Calculated properties

| formula | space group | system | theory | remark | result | measured |
|---|---|---|---|---|---|---|
| RbK2TlCl4 | P2/m, No. 10 | - | HSE06 | - | calculated smallest direct gap 5.191 eV; shear modulus (Hill average) 8.57 GPa; Young's modulus (Hill average) 22.00 GPa; Poisson's ratio (Hill average) 0.284; longitudinal speed of sound in a polycrystal 3.010 km/s; transverse speed of sound in a polycrystal 1.654 km/s | - |
| SrCrO4 | I41/a | Tm on Sr's site, in the growth that favours it most | r2SCAN with HSE06 band edges | further charges may be stable | formation energy with Fermi level at valence band top (charge +1) -2.04 eV; formation energy with Fermi level at valence band top (charge 0) 0.81 eV | - |
| IrRhZnAl | P4222, No. 93 | - | HSE06 | - | calculated band gap 0.00 eV | - |
| LaWB4 | Pbam | - | r2SCAN | - | volume 11.6 Å³/atom | - |
| spinel MnSc2Se4 | - | - | r2SCAN | - | largest spin moment within a sphere 4.30 μB | ordered moment = 3.57 μB (for Mn, 1.25 K, neutron powder diffraction) |
| Tl4Ta2S11(010) | P-1, No. 2 | outermost layer S, subsurface Tl (out of TlS), S, S, S (out of TlS), Ta and S, from the bulk band edges | r2SCAN+rVV10 | - | surface electron affinity 3.49 eV | - |
| V3O2Te4 | C2/m, No. 12 | - | r2SCAN+rVV10 | - | states at Fermi level with spin-orbit coupling 0.49 per eV per atom | - |
| Sc2IrCoGa4 | Amm2, No. 38 | under biaxial strain of +2% in the (001) plane, other dimensions fixed | SCAN+rVV10 | - | density of states within about 0.2 eV of the Fermi level 0.620 states/eV per atom | - |
| Ca2Al(OH)6I·2H2O | P1, No. 1 | - | r2SCAN+rVV10 | - | formation energy -1.76 eV/atom | - |
| AcGaO3 | Pm-3m, No. 221 | - | HSE06 | - | calculated band gap 5.03 eV | - |
| ZnSeF | C2, No. 5 | (001) in-plane biaxial strain of +2.4% | PBEsol | - | lowest optical phonon at the zone centre (negative if imaginary) 43.89 cm⁻¹ | - |
| K2HfTeO6 | Fm-3m | - | r2SCAN | - | electron density of states mass 0.90 m_e; effective density of conduction states at 300 K 2.2e+19 per cm³; distance to the next conduction band 2.47 eV; hole mass 2.0 m_e; hole density of states mass 7.7 m_e; effective density of valence states at 300 K 5.4e+20 per cm³ | - |
| ScNi2In2 | P-3m1, No. 164 | - | r2SCAN | - | resistivity times mean free path along worst axis 21.3 ×10⁻¹⁶ Ω m² | - |
| CuZr2N | R-3m | - | PBEsol | - | volume 15.0 Å³/atom | - |
| HgCd2SeS2 | Cmc21, No. 36 | Tb substitutional on Hg (TbHg) | HSE06 | 4f levels left out | transition level above valence band (+1/0) 1.38 eV; transition level below conduction band (+1/0) 0.01 eV | - |
| Rb3VF6 | P-1, No. 2 | - | r2SCAN+U | - | energy above hull 0.0 meV/atom; density 3.78 g/cm³ | - |
| Sr3AcMn2O8 | Amm2, No. 38 | temperature: 300 K | r2SCAN+U | - | frequency below which heat is carried (50%) 66 cm-1; frequency below which heat is carried (90%) 364 cm-1 | - |
| NiP4 | P21/c, No. 14 | - | r2SCAN | - | interband ε2 (0.5 eV) 38; interband ε2 (0.75 eV) 26; interband ε2 (1 eV) 22; interband ε2 (1.25 eV) 16; interband ε2 (1.5 eV) 11; interband ε2 (2 eV) 8.7 | - |
| ordered Mg0.75Hg0.25Se | P-43m, No. 215 | Li substitutional on Mg (LiMg) | r2SCAN+rVV10 with HSE06 band edges | - | unpaired electrons (charge +1) 0.00; unpaired electrons (charge 0) 1; unpaired electrons (charge -1) 0.00 | - |
| AlN | F-43m | at 6 GPa | HSE06 | - | calculated band gap 4.60 eV | AlN (zincblende, F-43m) at ambient pressure: band gap = 5.34 eV |
| Y2MgMnO6 | C2/m | - | r2SCAN+U | - | largest spin moment within a sphere 2.57 μB | - |
| Rb4Cu6O5 | P31m, No. 157 | - | r2SCAN+U | - | magnetic moment 0.00 μB/atom | - |
| C32H22Cd2N6O14 | P-1, No. 2 | - | r2SCAN+rVV10 | - | effective density of valence states at 300 K 1.4e+21 per cm³; distance to the next valence band 0.00 eV | - |
| Ba2Y2CuPtO8 | Pnma | - | r2SCAN | - | energy above hull 0.0 meV/atom; cohesive energy 5.74 eV/atom; density 7.19 g/cm³; formation energy with spin-orbit coupling -2.562 eV/atom | - |